Simulation summary

Task: estimate the HSE result for Na4Ni5O10 in P-1.
Answer: theoretical band gap 2.00 eV

Q: What does HSE give for Ti2NbV2Fe in C2/m?
A: The theoretical band gap is 0.00 eV.

Q: What does HSE06+D3 give for orthorhombic GdFeO3?
A: The theoretical band gap is 3.63 eV.
When GdFeO3 (Pnma) is measured, the band gap is 2.21 eV (powder, UV-vis absorption).

Task: estimate the HSE result for NaAgZnF4 in Imma.
Answer: theoretical band gap 3.78 eV

Task: estimate the HSE result for LaAuSn in P63/mmc.
Answer: theoretical band gap 0.00 eV

Task: estimate the HSE result for SrGeV2O8 in P-3.
Answer: theoretical band gap 4.81 eV

Q: What does HSE give for TlV(SO4)2 in P-3?
A: The theoretical band gap is 3.28 eV.

Q: What does BLYP give for SrB6 in Pm-3m?
A: The theoretical band gap is 0.08 eV.
In the lab, it shows a band gap of 1.15 eV (cubic hexaboride, single crystal, ARPES).

Q: What does r2SCAN0 give for Na2Ti2As2O in I4/mmm?
A: The theoretical band gap is 0.00 eV.

Q: What does r²SCAN give for SrZn7Al5 in Imm2?
A: The theoretical band gap is 0.00 eV.

Q: What does PBEsol+DMFT give for FeRu5Sn6 in C2/m?
A: The theoretical band gap is 0.00 eV.

Task: estimate the PBEsol+DMFT result for MoRuIrO6 in P3m1.
Answer: theoretical band gap 0.00 eV

Task: estimate the HSE result for Y2MoTe3O12 in Pnma.
Answer: theoretical band gap 4.09 eV

Q: What does HSE give for skutterudite IrAs3?
A: The theoretical band gap is 0.76 eV.

Task: estimate the r2SCAN+rVV10 result for K2NiF4-type Ca2SiO4.
Answer: theoretical band gap 4.87 eV

Q: What does r²SCAN give for Ca2Al3Si in R-3m?
A: The theoretical band gap is 0.00 eV.